GaGeMo6 [Pm-3] | r2SCAN meta-GGA | C11 465 GPa | C12 140 GPa | C44 113 GPa
Li2CeFeH8 [P2/m] | r2SCAN meta-GGA | E_form -0.35 eV/atom
BiNi2O6Sn [R3] | r²SCAN+U | maximum sphere-projected spin moment 1.70 μ_B
Ni37O40Os2 [P1] | r²SCAN+U | maximum on-site magnetic moment 1.67 μ_B | net magnetization 0.03 T | energy by which FM order is favored over the best competing order -95 meV per magnetic atom
LaS2 [C2/m], on the lattice of LaSe2 | DFT-LDA | calculated lowest direct band-gap energy E_dir 2.246 eV
IrLiO6Sr3 [C2/c], neutral Sr vacancy (V_Sr), 4e site (0, 0.39, 0.25), under Sr-rich conditions | r2SCAN meta-GGA | ΔEf without atomic relaxation 7.43 eV | ΔM_net 0.0 μ_B
InO3Sc [R-3], interstitial O (O_i), in the growth environment that most promotes this defect | r²SCAN with HSE06 band edges | E_form (EF at midgap) 2.69 eV
MoP2 [C2/m] | r2SCAN meta-GGA | calculated VBM–CBM gap 0.00 eV; vs observed: MoP2 (orthorhombic Cmc21): band gap 0 eV (metallic, no gap)